First-principles data

[DFT (r2SCAN)] C49-TiSi2 on AlGaN2(10-10): areal energy density of the interface = 1.33 J m-2
[DFT (r2SCAN)] HoSF (P4/nmm): average Bader volume per Ho atom = 13.4 Å3, average Bader volume per S atom = 23.1 Å3, average Bader volume per F atom = 10.9 Å3
[BEEF-vdW] CsSCN (No. 62): bulk modulus K = 10 GPa [expt.: bulk modulus 13.2 GPa (adiabatic)]
[AM05] K2AlGaSe4 (C2): effective mass of electrons = 0.28 m₀
[hybrid DFT (HSE06)] RbInI4 (R3c): calculated band-gap energy = 3.47 eV
[hybrid DFT (HSE06)] CaF2 (No. 225), Vac_F–H_i pair (remark: shallow levels aren't counted): most positive stable charge state = 2 e
[DFT (r2SCAN)] SrMg3(P2O7)2 (No. 14), for T = 600 K: phonon frequency below which 50% of the heat is carried = 67 cm-1, phonon frequency below which 90% of the heat is carried = 232 cm-1
[MEAM (force field)] Fe4Pd5 (No. 139) (remark: doubtful: the cell is unstable against strain in DFT): elastic stiffness coefficient c44 = 68.94 GPa, ν (Hill average) = 0.378, aggregate compressional wave velocity VP = 4.758 km s⁻¹, transverse acoustic velocity vT in polycrystalline form = 2.106 km s⁻¹, elastic Debye temperature θD = 295.6 K
[MACE-MPA-0 (machine-learned potential)] Mg2Hg2Se3Te (No. 160) (remark: without LO-TO splitting): top zone-centre optical mode = 287 cm-1
[DFT (r2SCAN)] Li2Ga7 (No. 160), temperature: 300: κL along c at 300 K (r2SCAN-BTE) = 1.29 W/(m·K)
[r2SCAN+rVV10] La2SiO5(10-1) with a tetragonal MoO2(100) overlayer, lattice match 2 (remark: this method failed a lab check: work of separation): ideal work of separation = 0.944 J m-2
[hybrid DFT (HSE06)] Bi2Th2O6Se (No. 58): calculated direct gap Eg^dir = 1.85 eV, volumetric mass density = 9.65 g/cm3, E_compound − E_competing phases = 21 meV/atom
[r2SCAN+rVV10 with HSE06 band edges] TiSi2(021) [Cmcm] contact on YScO3(100) (remark: this method failed a lab check: a barrier's change between two metals on one substrate): electron injection barrier = 2.25 eV, hole injection barrier = 4.05 eV
[hybrid DFT (HSE06)] MgO (No. 156): calculated direct gap Eg^dir = 5.22 eV, calculated Eg (with SOC) = 5.22 eV [expt.: MgO (Fm-3m): band gap 7.8 eV, band gap 7.67 eV (ground-state structure, not zinc-blende; at Γ)]
[DFT (r2SCAN)] Nb12AuAl3 (No. 47): optical reflectivity R at 450 nm = 57 %, optical reflectivity R at 550 nm = 61 %, optical reflectivity R at 633 nm = 65 %, optical reflectivity R at 650 nm = 65 %
[DFT (r2SCAN)] La4Ni2In5 (P2/m): interband imaginary permittivity ε″ at 0.5 eV = 78, interband imaginary permittivity ε″ at 0.75 eV = 53, interband imaginary permittivity ε″ at 1 eV = 36, interband imaginary permittivity ε″ at 1.25 eV = 28, interband imaginary permittivity ε″ at 1.5 eV = 24, interband imaginary permittivity ε″ at 2 eV = 17
[r2SCAN+rVV10 with HSE06 band edges] P2N6H10S (No. 14), Vac_S: zero-phonon line for electron capture in charge state +1 = 4.35 eV, lattice relaxation energy for electron capture by the +1 charge state = 1.44 eV, average vibrational quantum for electron capture by a centre of charge +1 = 92 meV, classical barrier for nonradiative electron capture in the +1 charge state = 1.47 eV, peak photon energy emitted if electron capture by the +1 charge state is radiative = 2.91 eV, photoluminescence linewidth at 300 K for recombination of a conduction-band electron with the defect in charge state +1 = 0.88 eV
[DFT (r2SCAN)] SrCu(OH)4·H2O (No. 13): phonon contribution to the Helmholtz free energy (T = 50 K) = 175 meV/atom, phonon contribution to the Helmholtz free energy (T = 100 K) = 173 meV/atom, phonon contribution to the Helmholtz free energy (T = 200 K) = 165 meV/atom, phonon contribution to the Helmholtz free energy (T = 298 K) = 152 meV/atom, phonon contribution to the Helmholtz free energy (T = 600 K) = 83 meV/atom, phonon contribution to the Helmholtz free energy (T = 1000 K) = -53 meV/atom
[DFT (r2SCAN)] MgPd8Al2 (No. 71) (remark: metallic, and in good metals electrons carry most of the heat): Pugh's ratio B/G = 3.20, longitudinal elastic wave velocity (vl) = 4.81 km s⁻¹, transverse elastic wave velocity vt = 2.26 km s⁻¹, mean sound velocity vm = 2.54 km s⁻¹, TD = 306 K, minimum lattice thermal conductivity = 0.85 W/(m·K)
[r2SCAN+rVV10] TeO2 (No. 36): volumetric mass density = 5.90 g/cm3, E_compound − E_competing phases = 180 meV/atom, cohesive energy per atom = 3.67 eV per atom [expt.: TeO2 (P41212): cohesive energy 241.8 kcal/mol; TeO2 (paratellurite, P41212): density 5.9 g/cm³ (single crystal, 293 K)]
[DFT (r2SCAN)] InGa5P3Sb3 (No. 156), biaxially strained by -1% in the (11-20) plane: calculated band-gap energy = 0.00 eV
[r2SCAN+DMFT at 600 K with no U on the anions] YRu2O6 (No. 162) (remark: as a metal, which may be false): DMFT luminous transmittance of a 10 nm thick film = 77.8 %, PM-phase bandgap Eg in the DMFT calculation of optical spectra = 0.0 eV
[r2SCAN with HSE06 band edges] half-Heusler ScNiSb (F-43m), Sb vacancy, in the growth that favours it most: formation energy in the +1 charge state with the Fermi level at the valence band maximum = 3.15 eV
[r2SCAN with HSE06 band edges] m-ZrO2, Al_Zr, Δμ at the growth limit of lowest defect ΔHf: formation energy in the +1 charge state with the Fermi level at the valence band maximum = 1.58 eV, formation energy in the 0 charge state with the Fermi level at the valence band maximum = 2.90 eV, formation energy in the -1 charge state with the Fermi level at the valence band maximum = 3.86 eV
[DFT (r2SCAN)] La2Sn5Ge (I4mm): free-carrier plasma frequency = 3.47 eV, root-mean-square Fermi velocity = 5.15 ×10⁵ m/s, ρλ = 23.8 ×10⁻¹⁶ Ω m², plasma frequency along the direction where it is lowest = 2.83 eV, maximum plasma energy ħω_p = 3.75 eV, resistivity × MFP along the best axis = 21.1 ×10⁻¹⁶ Ω m²
[DFT (r2SCAN)] GdCu4In (No. 216): EFG asymmetry parameter η at the In site = 0.29, unsigned quadrupole coupling constant (QCC) of In = 2.14 MHz, In NQR frequency ν_NQR (highest line) = 0.355 MHz
[RPBE] UHf3C4(001) surface (No. 129): adsorption energy of intact N2 (RPBE) = -0.17 eV
[DFT (r2SCAN)] Ti2Ni5Pt (No. 55): Ti 3d contribution to N(EF) in states per eV per Ti atom = 0.31, Ni 3d contribution to N(EF) in states per eV per Ni atom = 0.086, Pt 5d contribution to N(EF) in states per eV per Pt atom = 0.028
[r2SCAN with HSE06 band edges] MgTa2O6 (No. 60), Vac_O, Wyckoff 8d, x = 0.08, y = 0.12, z = 0.59: zero-phonon energy for hole capture at a centre of charge +1 = 3.95 eV, dFC (hole capture, initial charge state +1) = 1.26 eV, average phonon energy for hole capture in charge state +1 = 56 meV, lower bound on the Huang–Rhys factor S for hole capture in charge state +1 = 22.4, classical barrier ΔEb for non-radiative hole capture in the +1 charge state = 1.43 eV, Eem (radiative h⁺ capture, initial charge +1) = 2.69 eV
[DFT (r2SCAN)] Sc2MgPt4Ga (No. 166): E_f = -1.07 eV per atom
[r2SCAN+rVV10] KLiInBr3 (No. 11): K 3p electron count per atom (filled states) = 6.0, VBM-referenced center of mass of the occupied K 3p partial DOS = -12.97 eV, In 5s electron count per atom (filled states) = 1.9, VBM-referenced center of mass of the occupied In 5s partial DOS = -2.21 eV, In 5p electron count per atom (filled states) = 0.9, Br 4p electron count per atom (filled states) = 5.6
[DFT (r2SCAN)] V3N2 (No. 12): magnetic moment = 0.00 Bohr magnetons per atom